rutile GeO2 (space group P42/mnm), at 1.5 GPa
functional: PET-MAD-S 1.6 (machine-learned potential)
average volume per atom: 9.3 A^3/atom
expt.: GeO2 (P42/mnm) at ambient pressure: volume 9.21 Å³/atom (diffraction)

CaPdGe (space group P2₁3, cubic)
functional: r2SCAN meta-GGA
average volume per atom: 22.5 A^3/atom

Gd₅Ni₃ (space group I4/mcm, tetragonal)
functional: r2SCAN meta-GGA
average volume per atom: 23.0 A^3/atom

ScPt₂Be (space group Pnma, orthorhombic)
functional: DFT (PBE)
average volume per atom: 14.8 A^3/atom